Simulation summary

At the r2SCAN+rVV10 level, orthorhombic SiAs2 [Pbam] shows an average volume per atom of 23 Å³/atom. Measurements on SiAs2 (Pa-3) find a volume of 18.21 Å³/atom (diffraction).

According to r2SCAN+U, FeCo7Ca12O24 [P2] has an average volume per atom of 11 Å³/atom.

At the r²SCAN level, L12 Ru3Nb shows an average volume per atom of 15 Å³/atom.

At the r²SCAN level, CrMnAgS4 [Imma] shows an average volume per atom of 19 Å³/atom.

According to MACE-MPA-0 (machine-learned potential), ScGaAlN3 [Imm2] (-1% biaxial strain in the (001) plane) has an average volume per atom of 10 Å³/atom.

According to r2SCAN+rVV10, AlGaMgTeSe3 [P1] has an average volume per atom of 27 Å³/atom.

According to PBEsol, ZnNi3Si2 [P6/mmm] has an average volume per atom of 13 Å³/atom.

According to r²SCAN, D019 GaTi3 has an average volume per atom of 16 Å³/atom. Experimentally, it has a volume of 16.54 Å³/atom (diffraction).

At the r²SCAN level, AuSc4SiN [Cmcm] shows an average volume per atom of 18 Å³/atom.

According to r²SCAN, Eu2V2O7 [C2/m] has an average volume per atom of 16 Å³/atom.

At the r2SCAN+SOC level, PdIn2 [I4/mcm] shows an average volume per atom of 21 Å³/atom.

According to r²SCAN, ordered GaP0.4As0.4Sb0.2 [R3m] (-0.5% equibiaxial strain in (10-10)) has an average volume per atom of 23 Å³/atom.